Simulation summary

compound	space group	theory	remark	result	experimental value
C₁₈H₁₂N₆O₄Zn	C2	r²SCAN+rVV10 and r²SCAN	-	wavenumber of the most intense infrared band 1365 cm⁻¹; integrated molar absorption coefficient of the strongest IR band 1623 km/mol; IR intensity summed over all modes 7669 km/mol; maximum polar LO phonon wavenumber 3232 cm⁻¹	-
Cs2RbTlI4	P2/m	r²SCAN+rVV10	-	electron mass parallel to the b-axis 0.32 m₀; effective electron mass at 11° to the [101] direction 0.67 m₀; effective electron mass at 11° to the [101̄] direction 3.3 m₀	-
Pt3Ga5Ge	C2/c	r²SCAN	-	number of 4s electrons per germanium atom in filled states 1.4; occupied Ge 4s band center relative to the Fermi level -8.87 eV; number of 4p electrons per germanium atom in filled states 2.6; occupied Ge 4p band center relative to the Fermi level -3.95 eV	-
Heusler MnRu₂Sn	-	HSE06	not the ground state	density of electronic states g(E) within roughly 0.2 eV on either side of the Fermi level 0.706 states/eV per atom; near-EF spin polarization 75.44 %; largest on-site spin moment 4.055 Bohr magnetons	ordered moment 3.4 μB (for Mn, 15 K, neutron powder diffraction)
YNi₃AuB	P6/mmm	r²SCAN	-	average interband ε₂ between 800 and 2500 nm 40	-
Mg₂Pb₃S₄Se	R3m	PET-OMAD-S (machine-learned potential)	-	lowest zone-center optical phonon frequency (negative if imaginary) -25.92 cm⁻¹	-
HgInAt₄	I4̄	PET-MAD-S 1.6 (machine-learned potential)	doubtful: it relaxed to a cell whose proportions differ from the given one's by over 8%	formation energy -0.4 eV per atom	-
BaPb(CO3)2	C2/c	r²SCAN	-	electron effective mass at 8° from the normal to the bc plane 1.3 m₀; electron mass parallel to the b-axis 1.7 m₀; effective mass mn* for electrons 8° away from the c axis 2.2 m₀	-